| crystal | space group | case | theory | remark | result | measured |
|---|---|---|---|---|---|---|
| orthorhombic UGd2Se5 | No. 62 | - | HSE06 | - | computed least direct gap 1.56 eV | - |
| monoclinic HgHo2O4 | No. 12 | - | r2SCAN | 4f levels left out | computed least direct gap 2.77 eV; computed band gap with spin-orbit coupling 2.71 eV; computed least direct gap with spin-orbit coupling 2.78 eV | - |
| monoclinic InCmBr6 | No. 5 | - | HSE06 | - | computed least direct gap 3.56 eV; computed band gap with spin-orbit coupling 3.41 eV | - |
| chalcopyrite copper gallium telluride | - | - | HSE06 | - | computed least direct gap 1.39 eV; computed band gap with spin-orbit coupling 1.14 eV | band gap 1.23 eV (chalcopyrite), band gap 1.2 eV |
| hexagonal potassium nonahydridorhenate(VII) (K2ReH9) | No. 189 | on the r2SCAN structure | HSE06 with spin-orbit coupling | - | computed least direct gap 6.41 eV | - |
| monoclinic NpBi2Rb3Se6 | No. 12 | - | HSE06 | - | computed least direct gap 2.16 eV | - |
| monoclinic IrSbS4 | No. 12 | - | HSE06 | - | computed least direct gap 2.10 eV; computed band gap with spin-orbit coupling 1.77 eV; computed least direct gap with spin-orbit coupling 2.11 eV | - |
| rhombohedral SnGaNaP2 | No. 160 | - | HSE06 | - | computed least direct gap 2.16 eV | - |
| hexagonal Tl3BSe3 | No. 176 | - | HSE06 | - | computed least direct gap 2.49 eV; density 4.35 g/cm³; energy above competing phases 16 meV/atom | - |
| monoclinic ZrCa3O5 | No. 14 | - | r2SCAN | - | computed least direct gap 4.18 eV | - |
| monoclinic SrBC2 | No. 14 | - | HSE06 | - | computed least direct gap 1.55 eV | - |
| tetragonal LiCsS | No. 129 | - | r2SCAN+rVV10 | - | computed least direct gap 2.78 eV | - |